Simulation summary

Formula; Space group; Method; Result; experiment
SrPd2Zn3; P6/mmm; r2SCAN; volume 18.3 Å³/atom; -
Ta2WTi3; Amm2; HSE06; density of states within about 0.2 eV of the Fermi level 0.901 states/eV per atom; -
Si(001)/Zr2Si interface, with Er segregation; -; r2SCAN; interface energy 0.34 J/m²; -
orthorhombic Nb2C(100) on a 4H SiC(10-10) substrate; -; r2SCAN+rVV10; "shortest distance across 2.02 Å; interface dipole -1.52 eV"; -
Sc2Ge3Te; Cmcm; r2SCAN+rVV10; "density 6.00 g/cm³; energy above competing phases 61 meV/atom; cohesive energy 4.60 eV/atom; states at Fermi level 0.38 per eV per atom"; -
PdAu8Al6; R-3; r2SCAN; mean interband ε2 from 800 to 2500 nm 49; -
tetragonal TiRh; -; MS2; volume 14.6 Å³/atom; volume = 14.60 Å³/atom (diffraction)
Cd2GeSe4; I-4; r2SCAN+rVV10; formation energy -0.55 eV/atom; -